DFT results

orthorhombic SrTaO3 in Pnma, 600 K | DFT-r2SCAN (remark: metallic, and in good metals electrons carry most of the heat; the lattice part leaves out scattering by electrons, so may be too high) | lattice thermal conductivity: 3.0 W/(m K) | isotopically pure lattice thermal conductivity: 3.0 W/(m K) | lattice thermal conductivity in 100 nm grains: 2.9 W/(m K) | lattice thermal diffusivity: 1.0 mm²/s | isochoric heat capacity: 2.99 MJ/(m³ K) | heat capacity weighted anharmonic linewidth percent of frequency: 4.6
orthorhombic BaCaZnSb2 in Cmc21, Bi dopant on a Sb site (8-fold site), 1 in every 12 substituted | PET-OMat-S (machine-learned potential) | substitution energy: 0.4 eV
cubic PtS in F-43m | DFT-HSE06 (remark: doubtful: it includes the strain energy of another functional's geometry) | energy of formation: 0.1 eV/atom; vs lab value: PtS (cooperite, P42/mmc): formation enthalpy = -81.6 kJ/mol
rhombohedral Sr2CaPd6PtB2 in R-3m | DFT-r2SCAN | resistivity times mean free path along worst axis: 56.5 ×10⁻¹⁶ Ω m²
monoclinic BiAlS3 in P21/c | r2SCAN+rVV10 | computed least direct gap: 2.54 eV | computed band gap with spin-orbit coupling: 1.88 eV
SmPO4 in P6422, at 600 K | DFT-r2SCAN | median free path (heat carriers): 12 nm | median speed (heat carriers): 3.0 km/s | median lifetime (heat carriers): 3.5 ps
Na3Sr3AsSb2 in P-62m | DSH | computed band gap: 1.9 eV
tetragonal Dy5Au2Bi in I4/mcm | DFT-r2SCAN | states at the Fermi level: 0.79 per eV per atom
monoclinic Co2PdNb4Se12 in C2/m | r2SCAN + spin-orbit coupling (remark: The undoped crystal's own electrons and holes change the coefficient by 10 μV/K or more up to 10²⁰ per cm³ at 300 K, up to 10²¹ at 600 K and up to 10²¹ at 900 K, and the second set's often at heavier doping and lower temperature too. Those values, of which some even have their sign reversed, hang on the overlap, and on giving electrons and holes the same relaxation time. r2SCAN can close a real gap) | undoped Seebeck coefficient with scattering by density of states (900 K): -70 μV/K
alpha-PbBiVO5, pressure: 2.5 GPa | DFT-PBEsol | lattice constant b: 7.008 Å | lattice constant c: 7.120 Å | density: 7.703 g/cm³ | mean distance to the nearest neighbour: 1.909 Å | shortest distance from O to its first shell of neighbours: 1.688 Å | longest distance from O to its first shell of neighbours: 2.208 Å; vs lab value: PbBiVO5 (P-1): a = 5.609, b = 7.111, c = 7.298 Å (298 K, X-ray and neutron diffraction, on the paper's own axes)
rhombohedral Ca2Pt3O8 in R-3m, Ca antisite on the Pt site | r2SCAN with HSE06 band edges (remark: further charges may be stable) | transition level above valence band (-1/-2): 1.51 eV | transition level below conduction band (-1/-2): 1.40 eV
orthorhombic Y3Ru (010) surface in Pnma, top layer Y, then YRu | DFT-r2SCAN | outer atoms move out from slab middle (Y): -0.09 Å
orthorhombic Li3IBr2 in Imm2 | r2SCAN+rVV10 | mean Bader charge (Li): 0.90 e | mean Bader charge (I): -0.87 e | mean Bader charge (Br): -0.91 e
monoclinic Y3Mg4Cu2 in C2/m | DFT-r2SCAN | mean Bader basin volume (Y): 21.9 Å³ | mean Bader basin volume (Mg): 17.8 Å³ | mean Bader basin volume (Cu): 38.4 Å³
cubic BaF2 in Fm-3m | r2SCAN+rVV10 | net moment: 0.0 μB/atom
tetragonal Ba2CuPuO6 in I4/m | DFT-r2SCAN | volume: 15 Å³/atom
monoclinic V2MoTe6 in C2/m | r2SCAN+rVV10 | states at the Fermi level per eV per atom of its element (V 3d): 0.64 | states at the Fermi level per eV per atom of its element (Mo 4d): 0.50 | states at the Fermi level per eV per atom of its element (Te 5s): 0.007 | states at the Fermi level per eV per atom of its element (Te 5p): 0.20
orthorhombic NiAl2Si2 in Immm | DFT-r2SCAN | volume: 15 Å³/atom
monoclinic MnPSe3 in C2/m | r2SCAN+rVV10 | gap slope with pressure: -128 meV/GPa | computed gap slope with log volume: 3.16 eV | computed least direct gap slope with log volume: 2.40 eV | log moment slope with log volume: 0.08 | hydrostatic bulk modulus: 24.7 GPa; vs lab value: MnPSe3 (R-3): bulk modulus = 35 GPa (powder, high-pressure XRD equation of state)
tetragonal V3Fe5B2 in P4/mbm | DFT-r2SCAN | field gradient Vzz (B): -0.31 ×10²¹ V/m² | field gradient's asymmetry (B): 0.13 | quadrupole coupling size (B): 0.305 MHz | highest NQR line (B): 0.153 MHz
hexagonal Y5In3S in P63/mcm | DFT-r2SCAN | computed band gap: 0.0 eV
cubic Ba2CoOsO6 in Fm-3m | PBEsol+SOC (remark: not the ground state) | density of states within about 0.2 eV of the Fermi level: 0.792 states/eV per atom | largest spin moment on one atom: 2.556 μB | largest orbital moment on one atom, in size: 0.214 μB
triclinic NiV5(PO4)6 in P1 | r2SCAN+U | elastic constant (C24): -12.7 GPa | elastic constant (C25): 4.6 GPa | elastic constant (C26): -33.1 GPa | elastic constant (C34): -12.3 GPa | elastic constant (C35): -19.5 GPa | elastic constant (C36): -3.6 GPa
baddeleyite-type TiO2 (100) surface, top layer O, then Ti | DFT-r2SCAN | surface energy: 1.3 J/m2; vs lab value: TiO2 (rutile, P42/mnm): mean surface energy = 2.2 J/m² (anhydrous surface)
CuAlTeS in Cc | DFT-HSE06 | computed least direct gap: 2.49 eV | computed band gap with spin-orbit coupling: 2.43 eV | computed least direct gap with spin-orbit coupling: 2.43 eV
orthorhombic La2AuSn in Amm2 | DFT-r2SCAN | states at Fermi level with spin-orbit coupling: 0.77 per eV per atom
monoclinic Rb2Cr2O7 in C2/c | DFT-r2SCAN | bulk modulus: 20 GPa
orthorhombic Ta3Mn in Cmmm, keeping the W3Mn lattice | DFT-PBEsol | lowest optical phonon at the zone centre (negative if imaginary): 93.74 cm⁻¹
amorphous 67.5SiO2-17.9B2O3-14.6Na2O (mol%) | r2SCAN+rVV10 (remark: a learned potential made the glass) | Cahill-Pohl minimum thermal conductivity at 300 K: 0.98 W/(m K) | Cahill-Pohl minimum thermal conductivity at high temperature: 1.1 W/(m K) | longitudinal speed of sound: 5.22 km/s | transverse speed of sound: 3.07 km/s
monoclinic W2IrPt in P2/m, m/n superlattice, m = 4, n = 4 | DFT-PBEsol | density of states within about 0.4 eV of the Fermi level: 0.553 states/eV per atom
rhombohedral Mg3Rh3Sb in R-3m | DFT-HSE06 | computed band gap: 0.0 eV
orthorhombic BaLu2Te4 in Pnma, 300 K | r2SCAN+rVV10 | lattice thermal conductivity within one 100 nm grain (a): 0.91 W/(m K) | lattice thermal conductivity within one 100 nm grain (b): 1.9 W/(m K) | lattice thermal conductivity within one 100 nm grain (c): 0.99 W/(m K)